DFT results

carbon ditelluride in Cmce, orthorhombic, at 6 GPa | r2SCAN+D3(BJ) | a-axis lattice constant 5.698 Å | cell parameter along the b axis 5.651 Å | c 8.586 Å | ρ 6.420 g cm⁻³ | average distance from each atom to its closest neighbor 1.929 Å | shortest C–neighbor distance in the first coordination shell 1.929 Å
Hf4Fe3Rh in Pmmm | DFT-PBEsol | a-axis lattice constant 3.138 Å | cell parameter along the b axis 4.437 Å | c 8.810 Å | ρ 13.33 g cm⁻³ | average distance from each atom to its closest neighbor 2.681 Å
Ag2Cr3S8Ta in R-3m, rhombohedral, spins parallel | DFT-PBEsol | a-axis lattice constant 7.228 Å | c 17.09 Å | ρ 5.215 g cm⁻³ | average distance from each atom to its closest neighbor 2.395 Å
Ag3F7Zn2 in I4/mmm, tetragonal | DFT-r2SCAN | a-axis lattice constant 3.994 Å | c 19.96 Å | ρ 6.128 g cm⁻³ | average distance from each atom to its closest neighbor 2.108 Å | shortest Ag–neighbor distance in the first coordination shell 2.270 Å | maximum first-shell bond length around silver 2.824 Å
CaGeIn2O6 in R-3, rhombohedral, R-3 order with 40% unlike pairs | DFT-r2SCAN | a-axis lattice constant 5.340 Å | c 16.17 Å | ρ 5.470 g cm⁻³ | average distance from each atom to its closest neighbor 2.012 Å
CHf4N4Ti in I4/m, tetragonal, substitutional arsenic impurity at the nitrogen site, 1 in 16 | DFT-r2SCAN | a-axis lattice constant 7.214 Å | c 4.539 Å | mean dopant–neighbour distance over the 6 closest atoms 2.466 Å | ΔV/V (per-atom volumes) 3.485 %
Al3BaCu2 in P6/mmm, hexagonal, substitutional nickel impurity at the copper site, 1 in 12 | DFT-r2SCAN | a-axis lattice constant 5.647 Å | c 4.150 Å | mean dopant–neighbour distance over the 6 closest atoms 2.585 Å | ΔV/V (per-atom volumes) -0.387 %
Ag2NaRbTe2 in P-3m1, trigonal | DFT-HSE06 | a-axis lattice constant 4.807 Å | c 9.095 Å | ρ 5.286 g cm⁻³ | average distance from each atom to its closest neighbor 3.032 Å
C4H12P10S8 in P-1, triclinic | rVV10 | a-axis lattice constant 5.927 Å | cell parameter along the b axis 8.507 Å | c 11.83 Å | ρ 1.854 g cm⁻³ | average distance from each atom to its closest neighbor 1.626 Å | shortest P–neighbor distance in the first coordination shell 1.411 Å
MgNa2Se4Zr in P2/m, monoclinic, +0.5% biaxial strain in the (010) plane | DFT-r2SCAN | a-axis lattice constant 6.854 Å | cell parameter along the b axis 3.926 Å | c 7.271 Å | ρ 4.265 g cm⁻³ | average distance from each atom to its closest neighbor 2.775 Å | shortest Se–neighbor distance in the first coordination shell 2.694 Å
AuCsSe2Zn in Cmme, orthorhombic | DFT-HSE06 | a-axis lattice constant 6.420 Å | cell parameter along the b axis 14.00 Å | c 6.696 Å | ρ 6.106 g cm⁻³ | average distance from each atom to its closest neighbor 2.716 Å | average nearest-neighbor distance around Se (CN = 3) 2.486 Å
CoP2 in P21/c | BEEF-vdW | a-axis lattice constant 5.558 Å | cell parameter along the b axis 5.563 Å | c 5.627 Å | unit cell parameter beta 114.45 degrees; vs expt.: a = 5.55, b = 5.54, c = 5.61 Å (powder, on the paper's own axes)
N5Zr4 in I4/m, tetragonal, -0.8% biaxial strain in the (001) plane | DFT-r2SCAN | a-axis lattice constant 7.205 Å | c 4.487 Å | ρ 6.201 g cm⁻³ | average distance from each atom to its closest neighbor 2.188 Å | shortest N–neighbor distance in the first coordination shell 2.184 Å | maximum first-shell bond length around nitrogen 2.366 Å
C2H4Sb4 in P21/c, monoclinic | r2SCAN+D3(BJ) | a-axis lattice constant 3.623 Å | cell parameter along the b axis 16.51 Å | c 12.34 Å | ρ 4.784 g cm⁻³ | average distance from each atom to its closest neighbor 1.909 Å | β (conventional cell) 104.4 degrees
C2H6Cl5TaTe in Cmc21, orthorhombic, at 4 GPa | r2SCAN+D3(BJ) | a-axis lattice constant 7.690 Å | cell parameter along the b axis 11.24 Å | c 10.13 Å | ρ 3.911 g cm⁻³ | average distance from each atom to its closest neighbor 1.642 Å | shortest H–neighbor distance in the first coordination shell 1.083 Å; vs expt.: C2H6Cl5TaTe (Cmc21): a = 8.023 Å (single crystal, 100 K, single-crystal X-ray diffraction, on the paper's own axes)
Hg2SbZr in I-4m2, tetragonal, -0.8% biaxial strain in the (001) plane | DFT-r2SCAN | a-axis lattice constant 4.273 Å | c 9.752 Å | ρ 11.46 g cm⁻³ | average distance from each atom to its closest neighbor 3.021 Å | shortest Sb–neighbor distance in the first coordination shell 3.021 Å | maximum first-shell bond length around antimony 3.241 Å
BaMgSe4Ti in P4/nbm, tetragonal | DFT-r2SCAN | a-axis lattice constant 8.260 Å | c 6.486 Å | ρ 3.943 g cm⁻³ | average distance from each atom to its closest neighbor 2.573 Å
CrB-type nickel monoboride | PBE+D3 | a-axis lattice constant 2.909 Å | cell parameter along the b axis 7.311 Å | c 2.956 Å; vs expt.: a = 2.925, b = 7.396, c = 2.966 Å (diffraction, on the paper's own axes)
C5H11NO2 in P21/c, monoclinic | r2SCAN+D3(BJ) | a-axis lattice constant 5.167 Å | cell parameter along the b axis 9.396 Å | c 13.05 Å | ρ 1.245 g cm⁻³ | average distance from each atom to its closest neighbor 1.125 Å | β (conventional cell) 99.39 degrees
K2PdS2 in Cmc21, orthorhombic | DFT-r2SCAN | a-axis lattice constant 3.624 Å | cell parameter along the b axis 11.57 Å | c 11.88 Å | ρ 3.316 g cm⁻³ | average distance from each atom to its closest neighbor 2.700 Å
Al2InN4Sc in P-4m2, tetragonal | DFT-r2SCAN | a-axis lattice constant 3.281 Å | c 9.359 Å | ρ 4.446 g cm⁻³ | average distance from each atom to its closest neighbor 1.971 Å | shortest Sc–neighbor distance in the first coordination shell 2.085 Å | maximum first-shell bond length around scandium 2.085 Å
h-boron nitride | r2SCAN+rVV10 | a-axis lattice constant 2.501 Å | ρ 2.332 g cm⁻³ | average distance from each atom to its closest neighbor 1.444 Å | shortest B–neighbor distance in the first coordination shell 1.444 Å | maximum first-shell bond length around boron 1.444 Å; vs expt.: a = 2.507 Å (hexagonal, h-BN, 297 K), density = 2.25 g/cm³ (graphite-like, crystal specific gravity)
Mg2SiO4 in Fd-3m | DFT-r2SCAN | a-axis lattice constant 8.052 Å | ρ 3.580 g cm⁻³ | average distance from each atom to its closest neighbor 1.778 Å | shortest distance between magnesium and a neighbouring atom 2.059 Å; vs expt.: a = 8.085 Å (spinel), density = 3.56 g/cm³ (spinel, 298 K)
gadolinium aluminate perovskite | r2SCAN0 | a-axis lattice constant 5.276 Å | cell parameter along the b axis 7.403 Å | c 5.225 Å; vs expt.: a = 5.305, b = 7.449, c = 5.254 Å (295 K, diffraction, on the paper's own axes)
Ag2Al4Ga in R-3m, rhombohedral, substitutional zinc impurity at the silver site, 1 in 8 | DFT-r2SCAN | a-axis lattice constant 2.929 Å | c 46.24 Å | mean dopant–neighbour distance over the 12 closest atoms 2.844 Å | ΔV/V (per-atom volumes) -0.451 %
Pd2Ti in I4/mmm, tetragonal | DFT-r2SCAN | a-axis lattice constant 3.248 Å | c 8.690 Å | ρ 9.442 g cm⁻³ | average distance from each atom to its closest neighbor 2.672 Å | shortest Ti–neighbor distance in the first coordination shell 2.672 Å | maximum first-shell bond length around titanium 3.248 Å; vs expt.: a = 3.24, c = 8.48 Å (MoSi2 type)
L1₂-ordered AgPd3 | DFT-r2SCAN | a-axis lattice constant 3.952 Å | ρ 11.49 g cm⁻³ | average distance from each atom to its closest neighbor 2.794 Å